- Al2AsP (P-4m2): r²SCAN energy above hull 7 meV/atom, cohesive energy 4.04 eV/atom, density 3.06 g/cm³
- V3W3N4 (vanadium tungsten nitride) (P4mm, no. 99), neutral vacancy on the W sublattice (v_W) (site 3 of 3), 40-atom supercell, elemental reference states: HSE06 (remark: doubtful: it includes the strain energy of another functional's geometry) formation energy -0.17 eV
- 312 MAX phase Zr3SnC2: r²SCAN states at Fermi level with spin-orbit coupling 0.28 per eV per atom
- Bi2MnSnO6 (R3): r2SCAN+U shear modulus 26.1 GPa, Young's modulus 71.2 GPa, Poisson ratio 0.37, density 8.19 g/cm³, hydrostatic bulk modulus 83.3 GPa, universal anisotropy index 5.6
- langasite-type BNGS, neutral vacancy on the O sublattice (V_O), Wyckoff position 6g (0.11, 0.89, 0.77), O-rich limit: r²SCAN formation energy 4.78 eV
- amorphous Ta47Ti35La18 oxide: r2SCAN+rVV10 (remark: a learned potential made the glass) density 6.359 g/cm³, Young's modulus 89.128 GPa, mean coordination of the cations 5.979, mean bond length 2.087 Å, formation energy -3.272 eV/atom
- Li4Be3(PO4)3Br (P-43n): HSE06 calculated least direct gap 7.51 eV, calculated band gap with spin-orbit coupling 7.37 eV, calculated least direct gap with spin-orbit coupling 7.37 eV
- BaV4O9 (barium vanadium oxide) (P2/c, no. 13): r2SCAN+U and PBEsol+U electronic permittivity 5.77, ionic permittivity 12.3, refractive index 2.40, birefringence 0.477, reflectance below the gap 0.170, electronic polarisability 24.7 Å³ per formula unit
- SrCaMo2O8 (I-4): r2SCAN50 onset of strong absorption (10 per μm) 8.652 eV, reflectance at 589 nm 8.466 %, refractive index at 589 nm 1.821, extinction coefficient at 589 nm 0.000, refractive index at 193 nm 2.038, extinction coefficient at 193 nm 0.000
- Bi2FeGaO6 (bismuth iron gallium oxide) (Cm, no. 8): r2SCAN+U (remark: has imaginary modes) most imaginary phonon frequency -41 cm-1, highest phonon frequency 708 cm-1, highest longitudinal phonon frequency at gamma 689 cm-1
- NaTlPbCl6 (sodium thallium lead chloride) (P-31c, no. 163): r2SCAN+rVV10 shifted to the HSE06 gap refractive index at 589 nm (across c) 2.02, refractive index at 589 nm (along c) 1.98
- rutile stannic oxide (P42/mnm, no. 136): optB86b-vdW longitudinal speed of sound 6.66 km/s, transverse speed of sound 3.57 km/s, Debye temperature 499 K; vs lab value: longitudinal speed of sound 6.95 km/s (cassiterite, mean value for mineral), transverse speed of sound 3.75 km/s (polycrystal, ultrasonic), Debye temperature 570 K
- Sr2NF (R3m): r²SCAN mean electron effective mass 0.37 m_e
- RbSb2 (rubidium antimonide) (C2/m, no. 12), substitutional As on the Sb site (As_Sb), 4i, frac. coords. 0.43 0 0.18, growth conditions minimizing the defect's E_form: r2SCAN+rVV10 with HSE06 band edges formation energy with Fermi level in mid gap 0.02 eV
- Rb2RuCl4Br2 (I4/mmm): rMS-RPBEl volume 35.6 Å³/atom
- Mg-Pt-Sn compound MgPtSn2 (Cmcm, no. 63): r²SCAN formation energy -0.41 eV/atom